rhombohedral Al₅Ga₂As₇ (space group R3m, rhombohedral) by HSEsol -> calculated largest eigenvalue gap in the neighborhood of the Fermi level 1.848 eV, calculated electronic gap between occupied and empty levels 1.848 eV
rhombohedral PtNi (space group R3̄m, rhombohedral) by DFT-LDA -> DOS near E_F (about ±0.2 eV) 1.619 states/eV per atom, Fermi velocity averaged over the Fermi surface 3.130 10⁵ m/s, spin polarization ratio near the Fermi energy -64.89 %, maximum site-projected spin moment 0.749 Bohr magnetons; vs observed: Ni0.5Pt0.5 (alloy, Fm-3m): ordered moment 0.28 μB (for Ni, magnetic diffuse neutron scattering)
monoclinic UMn₂K₃Se₆ (space group C2/m, monoclinic) by r2SCAN+rVV10 -> Mn magnetic moment 4.44 Bohr magnetons, U magnetic moment 1.53 Bohr magnetons
tetragonal Zn₄AgCa₅ (space group P4/mmm, tetragonal) by r²SCAN (remark: metallic, and in good metals electrons carry most of the heat) -> bulk-to-shear modulus ratio 1.70, longitudinal elastic wave velocity (v_l) 4.16 km/s, shear wave velocity 2.39 km/s, Debye velocity 2.65 km/s, Debye temperature 272 K, minimum lattice contribution to the thermal conductivity 0.59 W/m·K
tetragonal AgPdCaSi₂ (space group I4̄m2, tetragonal) by WC -> calculated VBM–CBM gap 0.00 eV
tetragonal LaAs₂O₄I (space group P4/mmm, tetragonal) by GGA-PBEsol -> volume per atom 16.1 Å3/atom
orthorhombic CdCa₂P₂ (space group Cmc2₁, orthorhombic), electrons by HSE06 + SOC -> maximum power factor per unit relaxation time (PF/τ) at 300 K 11 ×10¹⁰ W/(m K² s), maximum power factor per unit relaxation time (PF/τ) at 600 K 29 ×10¹⁰ W/(m K² s), maximum power factor per unit relaxation time (PF/τ) at 900 K 48 ×10¹⁰ W/(m K² s)
Ga₂Te₅(101)/SrTiO₃(110) by r2SCAN+rVV10 with HSE06 band edges -> E_v(Ga₂Te₅) - E_v(SrTiO₃) 2.56 eV, E_c(Ga₂Te₅) - E_c(SrTiO₃) 0.72 eV
trigonal SnHf₂SSe₅ (space group P3m1, trigonal) by rVV10 -> calculated VBM–CBM gap 0.39 eV
cubic ordered ScTe₀.₇₅Se₀.₂₅ (space group Fm3̄m, cubic) by r²SCAN -> DOS near E_F (about ±0.4 eV) 0.732 states/eV per atom
tetragonal NiCo₂Si (space group I4̄m2, tetragonal) by r²SCAN -> D(E_F) 0.73 per eV per atom
orthorhombic VAu₂Cs₂Te₄ (space group C222, orthorhombic) by r2SCAN+rVV10 -> plasma frequency 1.08 eV, root mean square (RMS) electron velocity on the Fermi surface 2.24 ×10⁵ m/s, interconnect figure of merit ρλ 98.6 ×10⁻¹⁶ Ω m², plasma frequency along the direction where it is lowest 0.40 eV, largest principal plasma frequency 1.33 eV, ρ × λ (best axis) 66.1 ×10⁻¹⁶ Ω m²